Simulation summary

At the PBEsol+D3(BJ) level, HSF (space group P212121) (remark: doubtful: it relaxed to a cell whose proportions differ from the given one's by over 8%) shows an atomic volume of 10.8 Å3/atom.
According to MACE-MPA-0+D3(BJ) (machine-learned potential), RuLaSr2O6 (space group P-1) has an atomic volume of 14.8 Å3/atom.
At the HSE06 level, LuYGe2 (space group Pmma) (1/1 superlattice) shows an atomic volume of 22.0 Å3/atom.
According to optB88-vdW, SnHf2S2Se4 (space group P3m1) has an atomic volume of 24.9 Å3/atom.
At the vdW-DF level, MoNbCN (space group P-6m2) (4/4 superlattice) shows an atomic volume of 11.1 Å3/atom.
At the r2SCAN+rVV10 level, C17H12Cl2FeO (space group P-1) shows an atomic volume of 10.1 Å3/atom.
According to MACE-MPA-0+D3(BJ) (machine-learned potential), InScS2 (space group R-3m) has an atomic volume of 21.8 Å3/atom.
In the lab, LiMnO2 (Pmmn) shows a volume of 9.26 Å³/atom (diffraction). At the HSE06 level, lithium manganese(III) oxide (space group Pmmn) shows an atomic volume of 9.2 Å3/atom.
At the PBEsol level, NbTa3K4O12 (space group Im-3m) shows an atomic volume of 12.6 Å3/atom.
According to AM05, AlCd2NaTe4 (space group I-42m) has an atomic volume of 34.2 Å3/atom.
According to r2SCAN+rVV10, InLaBr4 (space group R-3m) has an atomic volume of 34.2 Å3/atom.
According to r2SCAN+rVV10, Sc2GeTe4 (space group R-3m) has an atomic volume of 29.1 Å3/atom.
According to HSE06+D3(BJ), C2H12F6N6Ti (space group C2/m) (at 4 GPa) has an atomic volume of 8.3 Å3/atom.
According to r²SCAN, ZnSCl2 (space group C2) has an atomic volume of 30.4 Å3/atom.
Experimentally, unstrained In2Te5 (C2/c) has a volume of 35.19 Å³/atom (diffraction). According to r²SCAN, diindium pentatelluride (space group I4/m) ((001) biaxial strain, ε = -1.5%) has an atomic volume of 35.2 Å3/atom.
In experiments on Cu3SbS4 (I-42m), the volume is 19.55 Å³/atom (diffraction). At the r²SCAN level, Cu3SbS4 (space group P-43m) shows an atomic volume of 19.4 Å3/atom.
At the LDA level, CoCr3 (space group Pm-3n) (uniaxial [001] strain of +1.6%) (remark: doubtful) shows an atomic volume of 10.7 Å3/atom.
According to r2SCAN+U, IrFeNa2O6 (space group P21/c) has an atomic volume of 10.8 Å3/atom.
At the r2SCANh level, BiTaOF6 (space group Aem2) shows an atomic volume of 15.5 Å3/atom.
At the r²SCAN level, AgYCaSe3 (space group Cmcm) shows an atomic volume of 24.6 Å3/atom.
According to HISS+SOC, InHfSc2C (space group P4/mmm) has an atomic volume of 18.3 Å3/atom.
According to PET-OMat-S (machine-learned potential), Li2KAsBr6 (space group R-3) has an atomic volume of 32.1 Å3/atom.
At the r2SCAN+rVV10 level, PdAgSbSe3 (space group P212121) shows an atomic volume of 23.6 Å3/atom.
According to r²SCAN, SnGeO4 (space group Pmmm) (uniaxial [100] strain of +3%) has an atomic volume of 10.9 Å3/atom.
In the lab, TaCo3 (Pm-3m) shows a volume of 12.36 Å³/atom (diffraction). At the r²SCAN level, L12 TaCo3 (space group Pm-3m) shows an atomic volume of 11.8 Å3/atom.
According to r2SCAN+rVV10, UTl2O2F4 (space group C2/m) has an atomic volume of 17.3 Å3/atom.
At the r²SCAN level, Co3Si4 (space group Pnma) shows an atomic volume of 11.9 Å3/atom.
At the MACE-MPA-0 (machine-learned potential) level, LuCo2Ge2 (space group I4/mmm) shows an atomic volume of 15.5 Å3/atom.
At the r²SCAN level, Rh4MoV3 (space group Pmma) shows an atomic volume of 13.8 Å3/atom.
According to PBEsol, CsRbI2O6 (space group Pm) has an atomic volume of 18.8 Å3/atom.
According to PBEsol, MoNbSiC3 (space group P3m1) (P3m1 ordering, 21% unlike pairs) has an atomic volume of 12.3 Å3/atom.
At the r²SCAN level, Ni2GeS3 (space group Cc) shows an atomic volume of 17.1 Å3/atom.